Within r2SCAN+U, Cs8Cr3TeO16 (space group Pm) is found to have a compression modulus of 24 GPa. orthorhombic Tb2Co3Ge5 (space group Ibam, #72) was studied in DFT (r2SCAN), where its compression modulus equals 124 GPa. monoclinic Ba2In2Ga (space group C2/m, #12) was studied in DFT (r2SCAN), where its compression modulus equals 30 GPa. Experimentally, SnN2 (Pa-3) has a bulk modulus of 219 GPa. Within DFT (r2SCAN), cubic SnN2 (space group Pa-3, #205) is found to have a compression modulus of 212 GPa. monoclinic NaLiLaYTe4 (space group P2/m, #10) was studied in PET-MAD-S 1.6 (machine-learned potential), where its compression modulus equals 30 GPa. monoclinic La3SnO (space group C2/m, #12) was studied in r2SCAN+rVV10, where its compression modulus equals 57 GPa. Within DFT (PBEsol), Ba2Ag2S3O (space group Fmmm) is found to have a compression modulus of 60 GPa. monoclinic Ag7Ni (space group C2/m, #12) was studied in DFT (PBEsol), where its compression modulus equals 128 GPa. orthorhombic Ca6AuIn5 (space group Cmmm, #65) was studied in DFT (r2SCAN), where its compression modulus equals 40 GPa. orthorhombic MgTi2Ta (space group Cmmm, #65) was studied in DFT (PBEsol), where its compression modulus equals 97 GPa. Within DFT (r2SCAN), IrGeP (space group Pmn21) is found to have a compression modulus of 183 GPa. Within DFT (PBEsol), tetragonal Sr4Sb2O (space group I4mm, #107) is found to have a compression modulus of 42 GPa.